Calculated properties

SCAN run on uranium trisilicide (No. 221) finished: volume = 15.7 Å^3/atom; vs experimental value: volume = 16.36 Å³/atom (diffraction)
r2SCAN run on Zn3(IO6)(IO3) (R3) finished: volume = 12.6 Å^3/atom
r2SCAN run on Mg2Sc2Cu4B (I4/mmm) finished: volume = 15.3 Å^3/atom
MACE-MPA-0 (machine-learned potential) run on B2 CuTi (Pm-3m) finished: volume = 14.6 Å^3/atom; vs experimental value: CuTi (P4/mmm): volume = 14.08 Å³/atom (diffraction)
HSE06+D3 run on Ge2HCl5 (No. 14) finished: volume = 29.4 Å^3/atom
r2SCAN run on orthorhombic stannous sulfide (No. 62) finished: volume = 25.5 Å^3/atom; vs experimental value: volume = 24.31 Å³/atom (diffraction)
r2SCAN+rVV10 run on Ba3(BO3)As (No. 194) finished: volume = 22.7 Å^3/atom; vs experimental value: volume = 22.50 Å³/atom (diffraction)
PET-OMat-S+D3(BJ) (machine-learned potential) run on Se3Te2 (No. 9) (remark: doubtful: it relaxed to a cell whose proportions differ from the given one's by over 8%) finished: volume = 33.0 Å^3/atom
PBEsol run on Li2ClBr (P-4m2), at 1 GPa finished: volume = 21.4 Å^3/atom
r2SCAN run on Na2TiS3 (C2/m) finished: volume = 19.5 Å^3/atom
r2SCAN run on K3B6O10Br (No. 160) finished: volume = 13.1 Å^3/atom; vs experimental value: volume = 13.12 Å³/atom (296 K, diffraction)
r2SCAN run on BaZr0.75Nb0.25O3 (Pm-3m), random alloy finished: volume = 14.6 Å^3/atom
r2SCAN run on La2CuSn6 (No. 38) finished: volume = 27.1 Å^3/atom
HSE06 run on LiKSO4 (No. 82) finished: volume = 15.9 Å^3/atom; vs experimental value: LiKSO4 (P63): volume = 14.12 Å³/atom (diffraction)
HSE06 run on Zr6ScGa2P3 (No. 12) finished: volume = 20.3 Å^3/atom
PBEsol run on In2GaBP4 (Aem2) finished: volume = 19.9 Å^3/atom
r2SCAN run on K2Ba2Pt (No. 166) finished: volume = 57.1 Å^3/atom
PBEsol run on MgAgCu2 (No. 119) finished: volume = 14.2 Å^3/atom
r2SCAN run on CoAuCuBi3 (No. 164) finished: volume = 21.8 Å^3/atom
r2SCAN run on LaAg3Ga (No. 63) finished: volume = 21.8 Å^3/atom
r2SCAN run on anatase titanium(IV) oxide (No. 141), +1% [110] uniaxial strain finished: volume = 11.5 Å^3/atom; vs experimental value: unstrained TiO2 (I41/amd): volume = 12.01 Å³/atom (diffraction)
r2SCAN+U run on MgV4O8 (No. 6) finished: volume = 10.6 Å^3/atom
r2SCAN run on Mg2Rh5B2As (No. 127) finished: volume = 12.8 Å^3/atom
PBEsol run on NaBeP (No. 187) finished: volume = 17.2 Å^3/atom